r2SCAN predicts that monoclinic NaNpO4Rb2 (space group P2/m) has a sizes of spin moments (with spin-orbit coupling, Np) of 1.62 μB and a net spin moment (with spin-orbit coupling) of 1.90 μB per formula unit.
r2SCAN predicts that cubic HfPt6Sc (space group Fm-3m) has a density of 18.23 g/cm³, an energy above competing phases of -5 meV/atom, a cohesive energy of 6.71 eV/atom and a states at Fermi level of 0.41 per eV per atom.
r2SCAN + SOC gives Sn2SeS3 (space group Pm) (remark: The undoped crystal's own electrons and holes change the coefficient by 10 μV/K or more up to 10¹⁸ per cm³ at 900 K, and the second set's often at heavier doping and lower temperature too. Those values hang on the gap, and on giving electrons and holes the same relaxation time. r2SCAN usually makes a gap too narrow. HSE06 gives these bands a gap of 1.75 eV) a undoped Seebeck coefficient (900 K) of -441 μV/K.
r2SCAN shifted to the HSE06 gap gives CaFe2O4-type strontium scandate an onset of direct absorption at 1 per μm of 5.75 eV, a calculated onset above band gap of 0.60 eV, an onset of direct absorption at 10 per μm of 6.35 eV, a direct absorption at 589 nm of 0.00 per μm and an efficiency of an ideal solar cell 0.5 μm thick by direct absorption of 0.0 %.
r2SCAN+rVV10 predicts that cubic FGa2La6N (space group Fm-3m) has a nearest neighbours (La–N) of 2.45 Å, a nearest neighbours (La–F) of 2.57 Å and a nearest neighbours (La–Ga) of 3.56 Å.
r2SCAN predicts that cubic IrZn6 (space group Fm-3m) has an absorption of a small sphere in water (400 to 700 nm) of 14 μm²/μm³ and an absorption of a small sphere in water (700 to 1350 nm) of 7.9 μm²/μm³.
OFR2 gives Ti2N (space group Cmcm) a calculated band gap of 0.00 eV.
r2SCAN gives orthorhombic BNPa (space group Cmcm) a density of 11.70 g/cm³, a cohesive energy of 7.13 eV/atom and a states at Fermi level of 0.66 per eV per atom.
HSE06 gives monoclinic K2O4Zn3 (space group C2/c) an electronic permittivity of 3.23, a refractive index of 1.80, a birefringence of 0.042, a reflectance below the gap of 0.081 and an electronic polarisability of 13.3 Å³ per formula unit.
r2SCAN+rVV10 gives orthorhombic C5H4N4S (space group Ibam) a mean Bader basin volume (C) of 8.2 Å³, a mean Bader basin volume (H) of 4.4 Å³, a mean Bader basin volume (N) of 14.0 Å³ and a mean Bader basin volume (S) of 34.5 Å³.
HSE06 predicts that monoclinic ordered AlP0.5As0.5 (space group C2/m) (with the lattice vectors of Ga2PAs) has a calculated smallest direct gap of 1.128 eV.
r2SCAN with HSE06 band edges predicts that Al on Ge's site in Ag2GeO3 (space group P212121) (remark: further charges may be stable) has a transition level above valence band (0/-1) of 0.57 eV and a transition level below conduction band (0/-1) of 0.74 eV.
r2SCAN gives HfZrSi2O8 (space group I-4m2) an elastic constant (C11) of 434 GPa, an elastic constant (C12) of 68.2 GPa, an elastic constant (C13) of 155 GPa, an elastic constant (C33) of 491 GPa, an elastic constant (C44) of 113 GPa and an elastic constant (C66) of 51.2 GPa.
r2SCAN predicts that monoclinic Bi2La5O12 (space group C2/m) has a states at Fermi level with spin-orbit coupling of 0.12 per eV per atom.
In the lab, CdAl2Se4 (I-4) shows a band gap of 3.07 eV (single crystal, 85 K, transmittance and reflectance). r2SCAN gives thiogallate-type cadmium aluminum selenide a calculated band gap of 2.65 eV.
r2SCAN+U shifted to the HSE06 gap predicts that Mg3Ni3PdO8 (space group R-3m) has a refractive index at 589 nm (across c) of 2.17 and a refractive index at 589 nm (along c) of 2.15.
r2SCAN+U predicts that monoclinic NiWO4 (nickel tungstate) (space group P2/c) (600 K) has a frequency below which heat is carried (50%) of 73 cm-1 and a frequency below which heat is carried (90%) of 293 cm-1.
r2SCAN predicts that hexagonal Co6Ge6Lu (space group P6/mmm) has a quadrupole coupling size (Co) of 20.2 MHz and a highest NQR line (Co) of 4.27 MHz.
r2SCAN+rVV10 with HSE06 band edges predicts that Bi on Se's site in LaBi3Se6 (space group P21/m) (site 2e at 0.57 0.25 0.4) (remark: further charges may be stable) has a transition level above valence band (0/-1) of 0.41 eV and a transition level below conduction band (0/-1) of 1.17 eV.
r2SCAN predicts that ErPt3 on GaN(000-1) has an interface energy of 1.00 J/m².
PBEsol gives RbAlC2O6 (space group R-3) a lowest optical phonon at the zone centre (negative if imaginary) of 87.05 cm⁻¹, a mean electronic relative permittivity of 2.608, a long-wavelength refractive index (mean over directions) of 1.615 and a birefringence (extraordinary less ordinary index) of -0.171.
r2SCAN gives the dilute limit of Si doping in rhombohedral Al2N3Ti5 (space group R-3m) a heat of solution of Si of -0.79 eV, a heat of solution of Si at saturation of 0.39 eV and a change of volume by one atom of Si of -4.2 Å³.
r2SCAN+rVV10 predicts that SmAg3Te3 (space group R-3) has a shear modulus of 15 GPa and a Young's modulus of 40 GPa.
r2SCAN gives Nb2Mo (space group I4/mmm) a volume of 17.1 Å³ per atom.
Experiment gives O6Sr2TaTm (P21/c) a volume of 13.90 Å³/atom (diffraction). HSE06 predicts that monoclinic O6Sr2TaTm (space group P2_1/c) has a volume of 13.8 Å³ per atom.
r2SCAN+U gives triclinic Co3O8Sr2 (space group P-1) a hole mass (at 5° from [011]) of 2.2 m_e, a hole mass (at 4° from [01−1]) of 4.4 m_e and a hole mass (at 5° from the normal to the bc plane) of 7.3 m_e.
r2SCAN predicts that amorphous 70ZrO2–30TiO2 (mol%) (remark: a learned potential made the glass) has a static dielectric constant of 25.864.
r2SCAN+rVV10 gives tetragonal As2GaLiZn (space group P-4m2) a density of 5.04 g/cm³ and a cohesive energy of 3.00 eV/atom.
r2SCAN gives monoclinic ordered Zr0.5Ti0.5O2 (space group P2/c) a quadrupole coupling size (Ti) of 36.2 MHz and a highest NQR line (Ti) of 7.68 MHz.
r2SCAN + SOC gives electrons in BaSr(CO3)2 (space group C2/c) a highest power factor over relaxation time (300 K) of 9.3 ×10¹⁰ W/(m K² s), a highest power factor over relaxation time (600 K) of 17 ×10¹⁰ W/(m K² s) and a highest power factor over relaxation time (900 K) of 21 ×10¹⁰ W/(m K² s).
r2SCAN+rVV10 predicts that monoclinic Ba6PdSe5 (space group C2/m) (600 K) has a lattice thermal conductivity within one 100 nm grain (a) of 1.8 W/(m K), a lattice thermal conductivity within one 100 nm grain (b) of 1.6 W/(m K) and a lattice thermal conductivity within one 100 nm grain (c) of 1.8 W/(m K).
r2SCAN gives monoclinic Ba2Mg3Pd2 (space group C2/m) a mean Bader charge (Ba) of 1.03 e, a mean Bader charge (Mg) of 1.02 e and a mean Bader charge (Pd) of -2.56 e.